Simulation summary

Within r2SCAN+rVV10, Cs2KAsBr6 [Fm-3m, #225] is found to have a mean atomic volume of 36.7 Å^3/atom.
Within DFT (r2SCAN), ZrIrAs [Imm2, #44] is found to have a mean atomic volume of 17.4 Å^3/atom.
KMoTeO6 [P-31c, #163] was studied in DFT (r2SCAN), where its mean atomic volume equals 15.8 Å^3/atom.
rock-salt caesium fluoride [Fm-3m, #225] was studied in DFT (r2SCAN), where its mean atomic volume equals 27.2 Å^3/atom. When it is measured, the volume is 27.11 Å³/atom (diffraction).
La3Rh2Pt2Ge4 [Immm, #71] was studied in DFT (r2SCAN), where its mean atomic volume equals 20.8 Å^3/atom.
Within r2SCAN+rVV10, Cs3SbAt [C2/m, #12] is found to have a mean atomic volume of 54.5 Å^3/atom.
Mn2CoAl [F-43m, #216] (+1% uniaxial strain along [001]) was studied in hybrid DFT (HSE06), where its mean atomic volume equals 13.3 Å^3/atom.
Mg5Zn2In [I4/mcm, #140] was studied in DFT (r2SCAN), where its mean atomic volume equals 20.7 Å^3/atom.